{"formula": "RhLaF7", "sg": "P21/c", "xc": "r2SCAN", "cell volume per atom [Å^3/atom]": 15.7}
{"formula": "Ta2NaKO6", "sg": "Fm-3m", "xc": "r2SCAN", "cell volume per atom [Å^3/atom]": 12.5}
{"formula": "Mn3FeB4", "sg": "Pm", "xc": "r2SCAN", "cell volume per atom [Å^3/atom]": 8.3}
{"formula": "Pt3AgYb4Sb4", "sg": "P-43m", "xc": "PBEsol", "cell volume per atom [Å^3/atom]": 23.5}
{"formula": "PtAu2Zn", "sg": "P4/mmm", "xc": "WC", "cell volume per atom [Å^3/atom]": 15.8}
{"formula": "orthorhombic PbCsBr3", "case": "uniaxial [010] strain of +1.6%", "xc": "PET-MAD-S 1.6 (machine-learned potential)", "cell volume per atom [Å^3/atom]": 38.6, "measured": "unstrained PbCsBr3 (Pnma): volume 39.83 Å³/atom (diffraction)"}
{"formula": "Al2Ga2BAs5", "sg": "R3m", "case": "(10-10) plane strained biaxially by +1.5%", "xc": "r²SCAN50", "cell volume per atom [Å^3/atom]": 20.9}
{"formula": "Cs2KAgF6", "sg": "Fm-3m", "xc": "r2SCAN", "cell volume per atom [Å^3/atom]": 19.5, "measured": "volume 19.31 Å³/atom (diffraction)"}
{"formula": "Fr2MnF5", "sg": "P4/mmm", "xc": "r²SCAN+U", "cell volume per atom [Å^3/atom]": 23.1}
{"formula": "Cs2Pb2Cl5Br", "sg": "Amm2", "xc": "r2SCAN", "cell volume per atom [Å^3/atom]": 36.6}
{"formula": "InCsCl2", "sg": "C2/c", "xc": "PBEsol", "cell volume per atom [Å^3/atom]": 35.6}
{"formula": "Ru2CaPN", "sg": "Cmcm", "xc": "r2SCAN", "cell volume per atom [Å^3/atom]": 14.3}
{"formula": "ScB", "sg": "Cmcm", "xc": "r²SCAN+rVV10", "cell volume per atom [Å^3/atom]": 13.3}
{"formula": "PbSe2", "sg": "Fd-3m", "xc": "PBEsol", "cell volume per atom [Å^3/atom]": 26.9}
{"formula": "YLiF4", "sg": "I41/a", "xc": "WC", "cell volume per atom [Å^3/atom]": 12.0, "measured": "volume 11.93 Å³/atom (diffraction)"}
{"formula": "MgCa2NP", "sg": "P4/mmm", "xc": "vdW-DF", "cell volume per atom [Å^3/atom]": 19.6}